Simulation summary

Q: What does a learned potential, harmonic, at constant volume, on a structure that the potential relaxed and DFT didn't give for tetragonal SnNa (I4₁/acd, No. 142) (element: Na)?
A: The harmonic vibrational heat capacity at T = 298 K using a machine-learning force field (MLFF) is 48.6 J/(mol K).

Task: estimate the PBEsol, quasi-harmonic to first order, at constant pressure, with the electrons' part, if any result for hexagonal Sn₃BeZr₅ (P6₃/mcm, No. 193).
Answer: isobaric heat capacity Cp at 300 K (PBEsol) 215.1 J/(mol K)

Q: What does PBEsol, harmonic give for rhombohedral HfLi₂I₆ (R3, No. 146)?
A: The upper bound over lower bound of the lowest phononic bandgap from DFT-PBEsol (taken as 1 without a gap) is 1.3, the phonon zero-point energy (ZPE) with the PBEsol functional is 19.8 meV per atom, the PBEsol vibrational entropy S_vib at 298 K is 424.8 J/(mol K) and the constant-volume heat capacity at 298 K (PBEsol, harmonic approximation) is 217.8 J/(mol K).

Q: What does PBEsol give for B1 LiBr?
A: The mean linear thermal expansivity at 300 K is 43.88 10⁻⁶/K, the macroscopic Grüneisen parameter at 300 K is 1.928, the isobaric heat capacity at 300 K is 50.70 J/(mol K) and the third-law entropy at 298.15 K is 72.06 J/(mol K).
Measurements on LiBr (Fm-3m) find a linear thermal expansion coefficient of 49.8 10⁻⁶/K (293 K), a Grüneisen parameter of 1.82 (rock salt, 295 K), a heat capacity of 48.94 J/(mol K) (298.15 K) and a standard entropy of 74.1 J/(mol K) (cubic, 298 K).

Task: estimate the PBEsol result for rhombohedral InF₃ (R3̄c, No. 167).
Answer: lowest optical phonon frequency at Γ (imaginary shown as negative) 109.9 1/cm, mean linear thermal expansivity at 300 K 26.63 10⁻⁶/K, CTE perpendicular to c at 300 K 43.96 10⁻⁶/K, αc at 300 K -8.040 10⁻⁶/K, macroscopic Grüneisen parameter at 300 K 0.470 and isobaric heat capacity at 300 K 86.68 J/(mol K)
Experimentally, it has a heat capacity of 92 J/(mol K) (298 K).

Q: What does PBEsol give for cubic HgBe₃S₄ (P4̄3m, No. 215)?
A: The average high-frequency dielectric constant is 6.463, the mean linear thermal expansivity at 300 K is 6.731 10⁻⁶/K, the macroscopic Grüneisen parameter at 300 K is 0.869, the isobaric heat capacity at 300 K is 161.60 J/(mol K), the third-law entropy at 298.15 K is 176.80 J/(mol K) and the direction-averaged n(0) is 2.542.

Q: What does PET-OMAD-S (machine-learned potential) give for GeSi3 (P-4m2)?
A: The third-law entropy at 298.15 K is 92.76 J/(mol K).

Task: estimate the PBEsol result for ZrSc3Ru4 (Im-3m).
Answer: mean linear thermal expansivity at 300 K 8.083 10⁻⁶/K, macroscopic Grüneisen parameter at 300 K 1.678, isobaric heat capacity at 300 K 192.40 J/(mol K) and third-law entropy at 298.15 K 247.52 J/(mol K)

Q: What does PET-OMAD-S (machine-learned potential) give for cubic SnAgLi₂ (F4̄3m, No. 216)?
A: The lowest optical phonon frequency at Γ (imaginary shown as negative) is 126.1 1/cm, the mean linear thermal expansivity at 300 K is 22.54 10⁻⁶/K, the macroscopic Grüneisen parameter at 300 K is 1.582, the isobaric heat capacity at 300 K is 94.16 J/(mol K) and the third-law entropy at 298.15 K is 132.20 J/(mol K).

Task: estimate the PBEsol result for fcc Sr (remark: doubtful: differences from other cells or methods may come from unequal k-meshes, smearings or other settings).
Answer: mean linear thermal expansivity at 300 K 22.53 10⁻⁶/K, macroscopic Grüneisen parameter at 300 K 1.063, isobaric heat capacity at 300 K 25.21 J/(mol K) and third-law entropy at 298.15 K 52.89 J/(mol K)
Experimentally, it has a linear thermal expansion coefficient of 23 10⁻⁶/K, a Grüneisen parameter of 1.1 (fcc, 293 K), a heat capacity of 26.4 J/(mol K) (298 K) and a standard entropy of 52.3 J/(mol K) (α, 298 K).

Q: What does PET-OMAD-S (machine-learned potential) give for cubic SnMg₈Si₃ (Pm3̄m, No. 221)?
A: The mean linear thermal expansivity at 300 K is 15.76 10⁻⁶/K, the macroscopic Grüneisen parameter at 300 K is 1.383, the isobaric heat capacity at 300 K is 279.8 J/(mol K) and the third-law entropy at 298.15 K is 339.1 J/(mol K).

Q: What does PBEsol give for cubic Al₆ScLi (Fm3̄m, No. 225)?
A: The mean linear thermal expansivity at 300 K is 14.93 10⁻⁶/K, the macroscopic Grüneisen parameter at 300 K is 1.577, the isobaric heat capacity at 300 K is 183.68 J/(mol K) and the third-law entropy at 298.15 K is 194.24 J/(mol K).

Task: estimate the PBEsol result for GaAs.
Answer: mean linear thermal expansivity at 300 K 6.126 10⁻⁶/K, macroscopic Grüneisen parameter at 300 K 0.751, isobaric heat capacity at 300 K 46.70 J/(mol K) and third-law entropy at 298.15 K 66.00 J/(mol K)
Experiment gives it a linear thermal expansion coefficient of 6 10⁻⁶/K (approximate), a Grüneisen parameter of 0.75 (high-temperature value, thermal expansion), a heat capacity of 50.6 J/(mol K) (zincblende, 300 K) and a standard entropy of 64.2 J/(mol K) (298 K).

Task: estimate the PBEsol result for MgGeO₃ ilmenite.
Answer: mean linear thermal expansivity at 300 K 7.496 10⁻⁶/K, CTE perpendicular to c at 300 K 6.678 10⁻⁶/K, αc at 300 K 9.133 10⁻⁶/K, macroscopic Grüneisen parameter at 300 K 1.301, isobaric heat capacity at 300 K 90.30 J/(mol K) and third-law entropy at 298.15 K 71.15 J/(mol K)
In the lab, it shows a linear thermal expansion coefficient of 7.77 10⁻⁶/K (333 K, X-ray powder diffraction) and a linear thermal expansion coefficient of 6.84 10⁻⁶/K (in the basal plane, 315 K, X-ray powder diffraction). In the lab, MgGeO3 (phase not stated) shows a standard entropy of 70.5 J/(mol K) (298 K).

Q: What does r2SCAN+U, quasi-harmonic to first order, at constant pressure give for tetragonal MnSrCl₄ (I4₁/a, No. 88)?
A: The heat capacity at constant pressure at 300 K (r2SCAN+U) is 144.6 J/(mol K).

Q: What does PBEsol give for rock salt BaSe?
A: The mean linear thermal expansivity at 300 K is 13.89 10⁻⁶/K, the macroscopic Grüneisen parameter at 300 K is 1.453, the isobaric heat capacity at 300 K is 49.84 J/(mol K) and the third-law entropy at 298.15 K is 91.26 J/(mol K).
In experiments on it, the standard entropy is 89.6 J/(mol K) (298 K).

Q: What does PET-OMAD, anharmonic (SCPH), at 300 K, on a structure that the potential relaxed and DFT didn't give for cubic ZnNi₆MgN₂ (Fm3̄m, No. 225) (temperature: 300)?
A: The SCPH atomic volume at 300 K using a machine learning interatomic potential is 10.60 Å³/atom and the vibrational entropy at 300 K by SCPH in a learned potential is 265 J/(mol K).

Q: What does PBEsol give for rock-salt NbC (Fm-3m) (at 6 GPa)?
A: The mean linear thermal expansivity at 300 K is 5.004 10⁻⁶/K, the macroscopic Grüneisen parameter at 300 K is 1.851, the isobaric heat capacity at 300 K is 36.92 J/(mol K) and the third-law entropy at 298.15 K is 33.92 J/(mol K).
In experiments on NbC (Fm-3m) at ambient pressure, the heat capacity is 36.8 J/(mol K) (298 K) and the standard entropy is 35.5 J/(mol K) (298 K). In experiments on NbC (fcc (γ), Fm-3m) at ambient pressure, the linear thermal expansion coefficient is 6.6 10⁻⁶/K.

Q: What does PET-OMAD-S (machine-learned potential) give for wurtzite AlP (P6₃mc, No. 186)?
A: The lowest optical phonon frequency at Γ (imaginary shown as negative) is 91.82 1/cm, the mean linear thermal expansivity at 300 K is 2.068 10⁻⁶/K, the CTE perpendicular to c at 300 K is 3.611 10⁻⁶/K, the αc at 300 K is -1.018 10⁻⁶/K, the macroscopic Grüneisen parameter at 300 K is 0.304 and the isobaric heat capacity at 300 K is 41.54 J/(mol K).
As measured, AlP (F-43m) has a linear thermal expansion coefficient of 4.5 10⁻⁶/K (300 K). As measured, AlP (zinc blende, F-43m) has a linear thermal expansion coefficient of 4.5 10⁻⁶/K. As measured, AlP (zincblende, F-43m) has a heat capacity of 42 J/(mol K) (298.15 K).

Task: estimate the PBEsol result for CuS2 (Pnnm).
Answer: lowest optical phonon frequency at Γ (imaginary shown as negative) 84.49 1/cm, mean linear thermal expansivity at 300 K 13.17 10⁻⁶/K, macroscopic Grüneisen parameter at 300 K 1.540, isobaric heat capacity at 300 K 69.81 J/(mol K) and third-law entropy at 298.15 K 89.04 J/(mol K)

Task: estimate the PET-OMAD-S (machine-learned potential) result for CuAu-ordered Ga2AsSb (P-4m2).
Answer: lowest optical phonon frequency at Γ (imaginary shown as negative) 66.20 1/cm, mean linear thermal expansivity at 300 K 8.289 10⁻⁶/K, CTE perpendicular to c at 300 K 7.212 10⁻⁶/K, αc at 300 K 10.44 10⁻⁶/K, macroscopic Grüneisen parameter at 300 K 0.869 and isobaric heat capacity at 300 K 95.04 J/(mol K)

Task: estimate the PBEsol result for m-ZrO₂ (at p = 3 GPa).
Answer: lowest optical phonon frequency at Γ (imaginary shown as negative) 134.1 1/cm, mean linear thermal expansivity at 300 K 5.570 10⁻⁶/K, macroscopic Grüneisen parameter at 300 K 0.905, isobaric heat capacity at 300 K 56.31 J/(mol K) and third-law entropy at 298.15 K 49.20 J/(mol K)
Experiment gives ZrO2 (monoclinic, P21/c) at ambient pressure a linear thermal expansion coefficient of 7.7 10⁻⁶/K (ceramic, mean up to the stated temperature) and a heat capacity of 13.43 cal/(mol K) (298 K). Experiment gives ZrO2 (α, P21/c) at ambient pressure a standard entropy of 50.36 J/(mol K) (298 K).

Task: estimate the r2SCAN, harmonic result for tetragonal InMg₂Y (P4/mmm, No. 123).
Answer: ω_upper/ω_lower of the lowest phonon gap (r2SCAN, 1 if none) 1, vibrational zero-point energy at the r²SCAN level 27.6 meV per atom and S_vib(298 K, r2SCAN) 144.4 J/(mol K)

Task: estimate the PET-OMAD-S (machine-learned potential) result for Rb3KF4 (Pm-3m).
Answer: mean linear thermal expansivity at 300 K 32.38 10⁻⁶/K, macroscopic Grüneisen parameter at 300 K 1.549, isobaric heat capacity at 300 K 200.56 J/(mol K) and third-law entropy at 298.15 K 316.64 J/(mol K)

Q: What does PBEsol give for half-Heusler SnNiZr?
A: The mean linear thermal expansivity at 300 K is 8.065 10⁻⁶/K, the macroscopic Grüneisen parameter at 300 K is 1.564, the isobaric heat capacity at 300 K is 70.98 J/(mol K) and the third-law entropy at 298.15 K is 92.88 J/(mol K).
As measured, SnNiZr (F-43m) has a linear thermal expansion coefficient of 11 10⁻⁶/K (323 to 673 K, high-temperature X-ray diffraction).

Q: What does PET-OMAD-S (machine-learned potential) give for Heusler GaNi₂Sc?
A: The lowest optical phonon frequency at Γ (imaginary shown as negative) is 121.1 1/cm, the mean linear thermal expansivity at 300 K is 14.63 10⁻⁶/K, the macroscopic Grüneisen parameter at 300 K is 2.060, the isobaric heat capacity at 300 K is 96.48 J/(mol K) and the third-law entropy at 298.15 K is 133.08 J/(mol K).

Task: estimate the PET-OMAD, harmonic (on a structure that the potential relaxed and DFT didn't) result for NaPdH2 (P4/mmm).
Answer: upper-to-lower edge frequency ratio of the lowest phonon band gap (machine-learning potential, 1 if no gap) 1.71, MLIP zero-point energy E_ZPE 96.2 meV per atom, MLIP vibrational entropy S_vib at 298 K 80.4 J/(mol K) and harmonic vibrational heat capacity at T = 298 K using a machine-learning force field (MLFF) 65.2 J/(mol K)

Task: estimate the PET-OMAD-S (machine-learned potential) result for SiC (P-6m2).
Answer: lowest optical phonon frequency at Γ (imaginary shown as negative) 124.5 1/cm, mean linear thermal expansivity at 300 K 3.557 10⁻⁶/K, CTE perpendicular to c at 300 K 3.056 10⁻⁶/K, αc at 300 K 4.560 10⁻⁶/K, macroscopic Grüneisen parameter at 300 K 0.926 and isobaric heat capacity at 300 K 28.92 J/(mol K)
As measured, SiC (4H, P63mc) has a linear thermal expansion coefficient of 4.2 10⁻⁶/K (in the basal plane). As measured, SiC (6H, P63mc) has a linear thermal expansion coefficient of 4.7 10⁻⁶/K (along c). As measured, SiC (phase not stated) has a linear thermal expansion coefficient of 4 10⁻⁶/K (ceramic) and a Grüneisen parameter of 0.76 (300 K). As measured, SiC (α, wurtzite type, P63mc) has a heat capacity of 27.6 J/(mol K).

Q: What does PBEsol, harmonic, at constant volume give for CaMg4Ge3 (P4/mmm) (element: Ca)?
A: The constant-volume heat capacity at 298 K (PBEsol, harmonic approximation) is 186.4 J/(mol K).

Q: What does PBE give for CaF2-type Al₂Pt?
A: The lowest optical phonon frequency at Γ (imaginary shown as negative) is 229.1 1/cm, the mean linear thermal expansivity at 300 K is 8.903 10⁻⁶/K, the macroscopic Grüneisen parameter at 300 K is 1.588, the isobaric heat capacity at 300 K is 70.11 J/(mol K) and the third-law entropy at 298.15 K is 90.45 J/(mol K).

Task: estimate the PET-OMAD-S (machine-learned potential) result for Heusler GaPd₂Sc.
Answer: lowest optical phonon frequency at Γ (imaginary shown as negative) 94.49 1/cm, mean linear thermal expansivity at 300 K 16.31 10⁻⁶/K, macroscopic Grüneisen parameter at 300 K 2.579, isobaric heat capacity at 300 K 99.20 J/(mol K) and third-law entropy at 298.15 K 156.44 J/(mol K)

Q: What does a learned potential, quasi-harmonic to first order, at constant pressure, on a structure that the potential relaxed and DFT didn't give for rhombohedral ZnLi₄P₂ (R3m, No. 160)?
A: The constant-pressure heat capacity at 300 K from a machine-learning potential is 153.3 J/(mol K).